Calculated properties

We ran rVV10 on BeMgGe2As4 (I-42m) and found that its lowest q = 0 optical phonon frequency ν_opt (minus sign if imaginary) is 78.27 cm-1.
When trigonal RbInSnBr₆ (P312) is calculated with r2SCAN+rVV10, the average QTAIM atomic volume of Rb is 29.6 Å³, the average QTAIM atomic volume of In is 15.2 Å³, the average QTAIM atomic volume of Sn is 24.0 Å³ and the average QTAIM atomic volume of Br is 41.8 Å³.
We ran r2SCAN+rVV10 on a-IGZO (In:Zn:Ga = 38:36:26) (remark: a learned potential made the glass; this method failed its lab check; its conductivities tend to be low) and found that its κAF at 300 K is 0.782 W/m·K and its Dth at 300 K is 0.302 mm²/s.
When rhombohedral K₃Pu₃SbSe₈ (R-3m) is calculated with r2SCAN+rVV10, the 6d-projected local density of states at the Fermi level per eV per plutonium atom is 0.057, the 5f-projected local density of states at the Fermi level per eV per plutonium atom is 3.06, the 5s-projected local density of states at the Fermi level per eV per antimony atom is 0.085, the 5p-projected local density of states at the Fermi level per eV per antimony atom is 0.005 and the 4p-projected local density of states at the Fermi level per eV per selenium atom is 0.078.
We ran r²SCAN on the (100) surface of AuAg8 (I4/mmm) (17.2 Å film) and found that its ⟨dNN⟩ is 2.856 Å, its film thickness (nucleus to nucleus) is 15.75 Å and its shortest nearest-neighbor distance is 2.819 Å.
We ran r²SCAN on F in an interstitial position paired with an Al substitutional on Si (Fᵢ–Al(Si)) in 4H-SiC (P6₃mc) and found that its complex binding energy (energy cost of separating the pair) for Al(Si)⁻¹ + Fᵢ⁺¹ ⇌ (Al(Si)-Fᵢ)⁰ is 1.26 eV and its complex binding energy (energy cost of separating the pair) for Al(Si)⁻¹ + Fᵢ⁻¹ ⇌ (Al(Si)-Fᵢ)⁻² is -0.12 eV.
We ran r²SCAN on orthorhombic Sc₄Cu₃Zn (Pmmm) and found that its average QTAIM atomic volume of Sc is 11.8 Å³, its average QTAIM atomic volume of Cu is 22.8 Å³ and its average QTAIM atomic volume of Zn is 23.2 Å³.
We ran r²SCAN on trigonal BaPt₂O₅ (P-3m1) and found that its net spin moment is 0.00 Bohr magnetons per atom.
We ran HSE on rhombohedral Sr₄SnO₆ (R-3c) and found that its theoretical direct gap Eg^dir is 4.72 eV, its theoretical band gap with SOC is 4.69 eV and its theoretical smallest same-k valence-to-conduction gap with SOC is 4.72 eV.
We ran r2SCAN+U on dittmarite-type KNiPO₄·H₂O and found that its K 3p orbital occupancy per atom is 6.0, its VBM-referenced center of mass of the occupied K 3p partial DOS is -11.57 eV, its Ni 3d orbital occupancy per atom is 8.2, its VBM-referenced center of mass of the occupied Ni 3d partial DOS is -2.32 eV, its H 1s orbital occupancy per atom is 0.4 and its VBM-referenced center of mass of the occupied H 1s partial DOS is -7.67 eV.
We ran r²SCAN on triclinic SrEuAmNbO₆ (P-1) and found that its E_above_hull is 11 meV per atom, its cohesive energy is 6.16 eV per atom, its ρ is 7.68 g/cm3 and its E_form (SOC) is -3.203 eV per atom.
We ran HSE on cubic Ca₂AuGa (Fm-3m) and found that its elastic tensor component C44 is 36.36 GPa, its Poisson's ratio (Voigt–Reuss–Hill average) is 0.281, its speed of sound (longitudinal, polycrystalline) is 3.571 km/s, its transverse wave speed cT in a polycrystalline solid is 1.973 km/s and its θD from the mean sound velocity is 225.2 K.
We ran r²SCAN on orthorhombic LaCoGa₂ (Cmcm) and found that its V/N is 18.7 Å³ per atom.
When orthorhombic La₂Br₄ICl (Amm2) (at a pressure of 4 GPa) is calculated with r²SCAN, the lowest q = 0 optical phonon frequency ν_opt (minus sign if imaginary) is 60.42 cm-1, the average ε∞ is 4.670 and the polarization-averaged long-wavelength refractive index is 2.161.
We ran rev-vdW-DF2 on tetragonal Hf₃BiSe (P4/nmm) and found that its V/N is 22.9 Å³ per atom.
We ran r²SCAN on C-type Y₂O₃ and found that its theoretical Eg is 4.67 eV. In the lab, Y2O3 (Ia-3) shows a band gap of 5.5 eV (bixbyite).
When monoclinic NbS₂I₂ (C2/m) is calculated with HSE, the theoretical single-layer band gap is 2.39 eV.
We ran r²SCAN on the monoclinic Mo₂S₃(10-1) surface (P2₁/m) (S-terminated, with S and MoS beneath) and found that its work function is 4.62 eV.
We ran r²SCAN on monoclinic ScZrPd₃ (C2/m) and found that its Vzz(Sc) is 1.26 ×10²¹ V/m², its asymmetry parameter of the electric field gradient at Sc is 0.07, its magnitude of e²qQ/h at the Sc site is 6.69 MHz, its highest ν_NQR(Sc) is 1.43 MHz, its Vzz(Zr) is 3.22 ×10²¹ V/m² and its asymmetry parameter of the electric field gradient at Zr is 0.18.
When monoclinic AgMg₂InSe₄ (Cm) is calculated with r2SCAN+rVV10 and r2SCAN, the elastic modulus c44 is 13.1 GPa, the elastic modulus c55 is 15.5 GPa, the elastic modulus c66 is 11.8 GPa, the elastic modulus c15 is 5.5 GPa, the elastic modulus c25 is -0.3 GPa and the elastic modulus c35 is 1.0 GPa.
When rhombohedral Hf₄C₂Te (R-3m) is calculated with r²SCAN, the Hf 5d orbital occupancy per atom is 2.9, the C 2p orbital occupancy per atom is 3.4, the C 2p-band center vs. EF (occupied states) is -3.78 eV, the Te 5s orbital occupancy per atom is 1.6, the Te 5s-band center vs. EF (occupied states) is -12.77 eV and the Te 5p orbital occupancy per atom is 4.4.
We ran r2SCAN+rVV10 on the orthorhombic BaNb₂O₆(001)/orthorhombic BiCuS₂(001) interface and found that its W_sep is 0.927 J/m2, its minimum atom–atom distance between film and substrate is 1.98 Å and its interface dipole Δ is 0.0780 eV.
When trigonal RbMgBiCl₆ (P312) (at a pressure of 4.5 GPa) is calculated with HSE, the energy at which optical absorption first reaches 10 per micrometre is 5.117 eV, the R(589 nm) is 9.286 %, the n(589 nm) is 1.877, the imaginary part of the refractive index at 589 nm is 0.000, the n(193 nm) is 2.470 and the imaginary part of the refractive index at 193 nm is 0.543.
We ran r2SCAN+rVV10 on the hexagonal Ti₃SiC₂(0001)/cubic YH₂(111) interface and found that its W_sep is 2.44 J/m2, its minimum atom–atom distance between film and substrate is 2.78 Å and its contact potential difference Φ(Ti₃SiC₂) − Φ(YH₂) is 2.19 eV.